Calculated properties

[PET-OMat-S (machine-learned potential)] Ba2VMoO6 (Fm-3m), at p = 10 GPa: volume = 13 Å³/atom
[r²SCAN] LaY0.25Pd0.75O3 (Pnma), disordered solid solution: volume = 14 Å³/atom
[HSE] Rb2InBiBr6 (Fm-3m): volume = 42 Å³/atom
[r²SCAN] V4IrNi3 (R-3m) (remark: doubtful): volume = 13 Å³/atom
[r2SCAN+rVV10] InAuSn (F-43m): volume = 24 Å³/atom
[r2SCAN+U] V4O5F7 (P1): volume = 12 Å³/atom
[OFR2] ScZrIr2 (P4/mmm): volume = 17 Å³/atom
[r²SCAN] LaCoGe2 (Cmcm): volume = 19 Å³/atom
[r²SCAN] Li3LaSb2 (P-3m1): volume = 23 Å³/atom
[HSE] Sr3BN3 (P63/m): volume = 17 Å³/atom
[GGA-PBEsol] Zr2AgZn6 (P6/mmm): volume = 16 Å³/atom
[rMS-RPBEl] GeSi2 (Imma): volume = 21 Å³/atom
[r2SCAN+rVV10] BiAuSc2O6 (Cmmm): volume = 13 Å³/atom
[r²SCAN] Hf4PtZn3 (Pmm2): volume = 18 Å³/atom
[r²SCAN] Na2Lu3(TeO3)4I3 (P2/c): volume = 18 Å³/atom
[r²SCAN] La4NiZn (F-43m): volume = 28 Å³/atom
[GGA-PBEsol] ordered AlAs0.8Sb0.2 (I-4m2), -1% axial strain in the [001] direction: volume = 24 Å³/atom
[r²SCAN] VO2 (Pbca): volume = 10 Å³/atom [measured: VO2 (P21/c): volume = 9.84 Å³/atom (diffraction)]
[MS1] TaCr2N (Cmmm): volume = 11 Å³/atom
[r2SCAN+U] V4O3F9 (P1): volume = 13 Å³/atom
[GGA-PBEsol] Zn2In2PNO2 (Pm): volume = 16 Å³/atom
[Stillinger-Weber (force field)] ordered Cd0.25Hg0.25Zn0.5Se (Cm): volume = 25 Å³/atom
[r²SCAN] YMgZn (P-62m): volume = 23 Å³/atom
[GGA-PBEsol] Mg2Y2LuIn (P-3m1), +0.75% biaxial strain in the (0001) plane: volume = 26 Å³/atom
[r2SCAN+rVV10] CuGa2Te4 (I-42m): volume = 29 Å³/atom
[r²SCAN] MnAl2Ge (Cmcm): volume = 15 Å³/atom
[PET-OMat-S (machine-learned potential)] LaYN2 (P4/nmm), 4 + 4 superlattice: volume = 17 Å³/atom
[r²SCAN] SrEuNb4O12 (Amm2): volume = 14 Å³/atom
[SCAN+rVV10] In2TiCl6 (P-3m1): volume = 25 Å³/atom